Experimental results

- Ag2PSe3 (P212121, 48 atoms per cell, diffraction): volume of the unit cell (lab-measured) 1082 Å³, or 22.54 Å³ per atom
- CuH2C2N3 (P-1, Z = 8, 293 K, diffraction): volume of the unit cell (lab-measured) 693.9 Å³, or 10.84 Å³ per atom
- KYbO2 (R-3m, hexagonal axes, Z = 3, 10 K, synchrotron powder X-ray diffraction): volume of the unit cell (lab-measured) 184.4 Å³, or 15.37 Å³ per atom
- RhGe4 (P3121, 15 atoms per cell, 290 K, X-ray diffraction): volume of the unit cell (lab-measured) 259.1 Å³, or 17.28 Å³ per atom
- Th2FeB10 (Pbam, 26 atoms per cell, diffraction): volume of the unit cell (lab-measured) 265.1 Å³, or 10.19 Å³ per atom
- PrCu3Ru4O12 (Im-3, Z = 2, 295 K, powder X-ray diffraction): volume of the unit cell (lab-measured) 415.6 Å³, or 10.39 Å³ per atom
- Ba2YBiO6 (Fm-3m, 40 atoms per cell, diffraction): volume of the unit cell (lab-measured) 629 Å³, or 15.73 Å³ per atom
- SrWO4 (tetragonal, I41/a, 24 atoms per cell): volume of the unit cell (lab-measured) 347.6 Å³, or 14.49 Å³ per atom
- ReO3 (ReO3 type, Pm-3m, 4 atoms per cell): volume of the unit cell (lab-measured) 51.9 Å³, or 12.97 Å³ per atom
- Cu2H4C4SI2N2 (P-1, Z = 2, 100 K, diffraction): volume of the unit cell (lab-measured) 449.2 Å³, or 14.97 Å³ per atom
- NH4H2AsO4 (tetragonal, paraelectric, I-42d, Z = 4, 216 K): volume of the unit cell (lab-measured) 454.9 Å³, or 9.48 Å³ per atom
- AuBe (β, FeSi type (B20), P213, 8 atoms per cell): volume of the unit cell (lab-measured) 101.8 Å³, or 12.73 Å³ per atom